compound & symmetry & case & functional & remark & result & observed \\
\hline
Be3Sb2P4 & P21 & - & r²SCAN+rVV10 & - & formation energy -0.2 eV/atom & - \\
CaC2-type BaO2 & - & - & HSE06@PBE & - & computed smallest direct gap 3.888 eV & - \\
Ag3 Sn1 & P63/mmc & - & r²SCAN & - & shear modulus 24.2 GPa; Young's modulus 66.4 GPa; Poisson ratio 0.38; density 9.74 g/cm³; hydrostatic bulk modulus 88.6 GPa; universal anisotropy index 0.16 & Ag3 Sn1 (Cu3Ti type (oP8), Pmmn): density 9.93 g/cm³; Ag3 Sn1 (Pmmn): Young's modulus 78.9 GPa (nanoindentation) \\
a-SiO2/largely crystalline HfO2 with a layer of SrO_x at an areal cation density of 10.9×10¹⁴/cm² & - & - & r²SCAN & a learned potential made the glass; this method failed its lab check & threshold shift -1.608 V; added thickness 3.806 Å; energy per cation from its crystalline oxide -0.891 eV & - \\
Al2 Mo1 Ta2 W3 & Pm & - & GGA-PBEsol & - & formation energy -0.2 eV/atom & - \\
Ba6Se3TeS2 & C2/m & -2% biaxial strain in the (001) plane & GGA-PBEsol & - & lowest optical phonon at the zone centre (negative if imaginary) 47.34 cm⁻¹; mean electronic relative permittivity 5.610; long-wavelength refractive index (mean over directions) 2.369 & - \\
Am1 K1 Na1 O5 Ta1 & P4/nmm & - & r²SCAN & - & volume 15 Å³/atom & - \\
C6H20FeN14O8 & P-1 & - & r²SCAN+rVV10 shifted to the HSE06 gap & - & refractive index at long wavelengths 1.64; electronic permittivity 2.68; refractive index at 589 nm 1.67; birefringence at long wavelengths 0.329; birefringence at 589 nm 0.378; Abbe number 23 & - \\
Ba2 K3 Np1 Se6 & C2/m & - & r²SCAN+rVV10 shifted to the HSE06 gap & - & refractive index at 589 nm (along b) 2.10; refractive index at 589 nm (at 46° from a) 2.25; refractive index at 589 nm (at 27° from c) 2.28 & - \\
In1 Nb1 V2 & P4/mmm & - & r²SCAN & - & elastic constant (C11) 196 GPa; elastic constant (C12) 85.8 GPa; elastic constant (C13) 71.1 GPa; elastic constant (C33) 175 GPa; elastic constant (C44) 86.9 GPa; elastic constant (C66) 77.8 GPa & - \\
ordered W0.75Mo0.25O3 & Pmm2 & +1% biaxial strain in the (010) plane, other dimensions held & r²SCAN & - & energy relative to the unstrained cell 2.485 meV/atom; mean in-plane stress, positive in tension 3.189 GPa & - \\
Bi2 Cl1 Eu1 O4 & P4/mmm & - & r²SCAN & - & formation energy -2.0 eV/atom & - \\
Ag1 Pd1 Te2 & Pmma & - & r²SCAN & - & interband ε2 (0.5 eV) 73; interband ε2 (0.75 eV) 55; interband ε2 (1 eV) 44; interband ε2 (1.25 eV) 28; interband ε2 (1.5 eV) 20; interband ε2 (2 eV) 12 & - \\
V4SiC2 & Cmcm & - & r²SCAN & - & field gradient Vzz (Si) -0.75 ×10²¹ V/m²; field gradient's asymmetry (Si) 0.29; field gradient Vzz (C) -0.74 ×10²¹ V/m²; field gradient's asymmetry (C) 0.29 & - \\
Cu3 Ni2 Pd4 & C2/m & - & r²SCAN & - & net magnetic moment 0.2 μB/atom & - \\
Ag2 Hg1 Se3 Si1 Te1 & Cm & - & WC & doubtful: it includes the strain energy of another functional's geometry & formation energy -0.2 eV/atom & - \\
C6 Nb1 Si3 Ta2 & P3m1 & neutral Nb-on-Si antisite defect (site 1 of 3), 36-atom cell & r²SCAN & - & density of states within about 0.4 eV of the Fermi level 0.175 states/eV per atom & - \\
Sb1 Sc1 Ti1 & I4/mmm & - & r²SCAN & - & field gradient Vzz (Sc) -2.25 ×10²¹ V/m²; field gradient's asymmetry (Sc) 0.01; quadrupole coupling size (Sc) 12.0 MHz; highest NQR line (Sc) 2.57 MHz; field gradient Vzz (Ti) -3.05 ×10²¹ V/m²; field gradient's asymmetry (Ti) 0.27 & - \\
B19 WIr & Pmma & (101) surface, ending in W over Ir & r²SCAN & - & work function 4.6 eV & - \\
S3 Th2 & Pnma & - & r²SCAN & - & hydrostatic bulk modulus 96.3 GPa & - \\
Mo5 V1 W6 & Immm & - & r²SCAN & - & states at Fermi level with spin-orbit coupling 0.42 per eV per atom & - \\
Bi2 Fe1 Hf2 Pt1 & I-42d & at 300 K & r²SCAN & - & cubic forces at classical thermal displacements percent of harmonic 13; four phonon percent of heat carrying phonons scattering 3; tunnelling percent of conductivity 3 & - \\
Mo4 O3 Zr9 & P63/mmc & - & r²SCAN & - & formation energy -1.2 eV/atom & - \\
Ce1 Rh1 Si1 & Pnma & - & r²SCAN shifted to the HSE06 gap & - & computed onset above band gap 0.08 eV; onset of direct absorption at 10 per μm 0.40 eV; direct absorption at 589 nm 60 per μm; efficiency of an ideal solar cell 0.5 μm thick by direct absorption 4.0 % & - \\